At the PBEsol+DMFT level, Ca2Co2N3 (C2/m) (under 15 GPa) shows a Sommerfeld coefficient γ of 16.303 mJ/(mol K²).
According to PBEsol+DMFT, ZrNbW4 (F-43m) has a Sommerfeld coefficient γ of 6.894 mJ/(mol K²).
At the PBEsol+DMFT level, PdTe2 (P-3m1) (-1.5% uniaxial strain along [0001]) shows a Sommerfeld coefficient γ of 3.462 mJ/(mol K²). Experiment gives PdTe2 (P-3m1) a Sommerfeld coefficient of 6 mJ/(mol K²) (from 0.4 to 3 K, from the normal state's heat capacity, on a single crystal).
According to PBEsol+DMFT, L12 VCo3(111) (slab thickness = 4.0 Å) has a Sommerfeld coefficient γ of 32.516 mJ/(mol K²).
At the PBEsol+DMFT level, NbAu (Cmme) shows a Sommerfeld coefficient γ of 3.160 mJ/(mol K²).
According to PBEsol+DMFT, Ni5Cu4 (I4/mmm) has a Sommerfeld coefficient γ of 45.828 mJ/(mol K²).
According to PBEsol+DMFT, HfMo5 (P4/mmm) has a Sommerfeld coefficient γ of 7.356 mJ/(mol K²).
According to PBEsol+DMFT, TiCo3Pt5 (Imm2) has a Sommerfeld coefficient γ of 88.434 mJ/(mol K²).
According to PBEsol+DMFT, CoNiTe2O2 (P4mm) (under biaxial strain of -2.4% in the (001) plane) has a Sommerfeld coefficient γ of 21.372 mJ/(mol K²).
At the PBEsol+DMFT level, the (110) surface of Ti2FeIn (P4/mmm) (4.1 Å film) shows a Sommerfeld coefficient γ of 12.832 mJ/(mol K²).
At the PBEsol+DMFT level, VP (Cmcm) shows a Sommerfeld coefficient γ of 4.718 mJ/(mol K²).
According to PBEsol+DMFT, RuPt2(001) (I4/mmm) (slab thickness = 5.8 Å) has a Sommerfeld coefficient γ of 11.025 mJ/(mol K²).
At the PBEsol+DMFT level, TiHfZr2 (P4/mmm) shows a Sommerfeld coefficient γ of 16.232 mJ/(mol K²).
According to PBEsol+DMFT, Cu2CoS3 (Pmmn) has a Sommerfeld coefficient γ of 6.954 mJ/(mol K²).
At the PBEsol+DMFT level, ZrTi3 (Cmcm) shows a Sommerfeld coefficient γ of 11.444 mJ/(mol K²).
According to PBEsol+DMFT, Ti4CoP (I422) has a Sommerfeld coefficient γ of 25.356 mJ/(mol K²).